Crystal  Symmetry  Case  observed  Method  Result
Ca3Cl8K2  C2/m  -  -  r²SCAN+rVV10  n-type DOS effective mass 0.54 m_e; N_C (300 K) 1e+19 cm⁻³; energy separation to the next conduction band 0.38 eV; hole eff. mass 8.6 m_e; m_dh* 10 m_e; VB effective density of states at 300 K 8e+20 cm⁻³
In3AlNAs3  P3m1  -1.2% biaxial strain in the (0001) plane  -  PET-OMat-S (machine-learned potential)  average volume per atom 24.0 Å³/atom
SiSn  P63mc  ε_biax = -1% in the (0001) plane  -  LAK  theoretical bandgap energy 1.02 eV
BN2Zr4  Cmcm  -  -  r2SCAN meta-GGA  mean ε2 over 800–2500 nm (interband only, no Drude term) 33
zinc-blende InP  F-43m  O at the P position next to Si at the In position  -  HSE06 hybrid DFT  net spin magnetic moment m_s at defect charge +2 0 μ_B; net spin magnetic moment m_s at defect charge 0 0 μ_B
zircon-type CaCrO4(110) with a hexagonal NiSb(0001) overlayer  -  -  -  r²SCAN+rVV10  smallest cross-interface atomic separation 1.80 Å; interfacial dipole -0.754 eV
Cu2Pd7Zn2  C2/m  -  -  r2SCAN meta-GGA  L* value 82; color coordinate a* 0.00; CIELAB b* 3; colour coordinate C* (CIELAB) 3
Te2SO4F6  P212121  -  -  r²SCAN shifted to the HSE06 gap  zero-frequency electronic refractive index 1.66; ε_inf 2.77; refractive index at 589 nm 1.69; long-wavelength refractive-index anisotropy 0.069; Δn at 589 nm 0.076; Abbe's number 38
AsKO6Te  P312  -  -  r2SCAN meta-GGA  average QTAIM charge of K 0.90 e; average QTAIM charge of As 2.84 e; average QTAIM charge of Te 3.40 e; average QTAIM charge of O -1.19 e
beta-C2H2CaO4  -  -  -  r²SCAN+rVV10 shifted to the HSE06 gap  zero-frequency electronic refractive index 1.57; ε_inf 2.48; refractive index at 589 nm 1.59; long-wavelength refractive-index anisotropy 0.058; Δn at 589 nm 0.063; Abbe's number 56
Fm-3m Pt(111) on Fddd TiGe2(111)  -  -  -  r²SCAN+rVV10  work of interfacial separation 3.60 J/m2; smallest cross-interface atomic separation 2.31 Å; work function of Pt minus that of TiGe2 1.34 eV
RbGa2Bi2  I4/mmm  -  -  r²SCAN+rVV10  real part of the relative permittivity at 633 nm 7.1; absorptive part ε_2 of the complex permittivity for 633 nm light 14
F8ORe2  C2/m  -  -  r²SCAN+rVV10  c-axis hole mass m_h,c 0.86 m_e
Ru7Ta  P-6m2  -  -  BEEF-vdW  mean density of states in a window of roughly ±0.2 eV centred on E_F 0.939 states/eV per atom
Hf5Ga3/6H-SiC(0001) interface  -  -  -  r2SCAN meta-GGA  areal energy density of the interface 1.40 J/m2
pyrite-type RhTe2  -  compare: structure  volume = 22.27 Å³/atom (diffraction)  DFT-LDA  LDA equilibrium volume 21.71 Å³/atom; formation energy in the local density approximation -0.443 eV atom⁻¹